Computed values

crystal	space group	case	measured	functional	remark	result
HfTa2O4	I4_1/amd	-	-	r2SCAN	-	frequency of the lowest Γ-point optical mode (negative values denote imaginary frequencies) -237.7 cm^-1
HgCd2Te2Se	Cmc2_1	-	-	r²SCAN+rVV10	-	elastic tensor component C44 11.0 GPa; elastic tensor component C55 11.0 GPa; elastic tensor component C66 11.8 GPa
MgAg8Sn2	Immm	-	-	r2SCAN	-	hyperbolic bandwidth 0.00 eV; average interband ε₂ between 800 and 2500 nm 48
Ba2LaRuO6	C2/m	(001) surface, ending in half a plane of La over O	-	r2SCAN	-	filled surface-state level above Ev 0.16 eV; scalar surface stress ½ Tr f (positive if tensile) 1.1 N/m
rutile SnO2	-	diffusion of interstitial C, +4 charge state	-	RPA+ on r²SCAN's orbitals	this method missed its lab check	Em along [0 0 1] 0.99 eV
Ba4PBiO	I4mm	-	-	SevenNet-l3i5+D3(BJ) (machine-learned potential)	-	frequency of the lowest Γ-point optical mode (negative values denote imaginary frequencies) -26.78 cm^-1
Sc2Ag	I4/mmm	-	-	r2SCAN	-	reflectance at a wavelength of 450 nm 44 %; reflectance at a wavelength of 550 nm 54 %; reflectance at a wavelength of 633 nm 51 %; reflectance at a wavelength of 650 nm 51 %
H	Pa-3	-	H2 (P63/mmc): band gap = 14.5 eV (vacuum-ultraviolet absorption)	HSE06	-	calculated VBM–CBM gap 11.0 eV
MnTaO4	P-1	at 300 K	-	r²SCAN+U	-	force from third-order IFCs as % of that from second-order IFCs at classical thermal displacements 14; percentage of the inverse lifetime of heat-carrying phonons due to four-phonon collisions 4; off-diagonal contribution to lattice thermal conductivity in percent 4
Ac2Pu2O7	Fd-3m	-	-	r2SCAN	-	E above hull 0.0 meV atom⁻¹; cohesive energy 6.64 eV/atom; density 9.58 g cm⁻³; formation enthalpy with spin-orbit coupling -3.631 eV/atom
MnCu4Sn	F-43m	(111) surface, terminated by 3 Cu over Mn	-	r2SCAN	-	work function Φ 4.8 eV
LaSc2Si	Cmcm	-	-	HSE06	-	density of states within about 0.4 eV of the Fermi energy 0.919 states/eV per atom
MgV2O4	Cm	-	MgV2O4 (tetragonally distorted spinel, I-4m2): ordered moment = 0.47 μB (for V, neutron diffraction)	HSE06	-	max abs(m) in V atomic spheres 1.51 μ_B
SrZrSi3O9	P-6c2	-	-	r2SCAN	signs depend on the cell's orientation	piezoelectric modulus e22 0.08 C/m2
Rh6FeIr	P-3m1	2 + 2 superlattice	-	TM	-	density of states within about 0.4 eV of the Fermi energy 1.208 states/eV per atom; spin polarization around the Fermi energy 10.42 %; largest on-site spin moment 3.155 μ_B
Mn2Nb3VO12	Pc	-	-	r²SCAN+U	-	energy separation between the spin-up and spin-down valence band maxima 0.01 eV; opposite-spin conduction band edge above the CBM 0.33 eV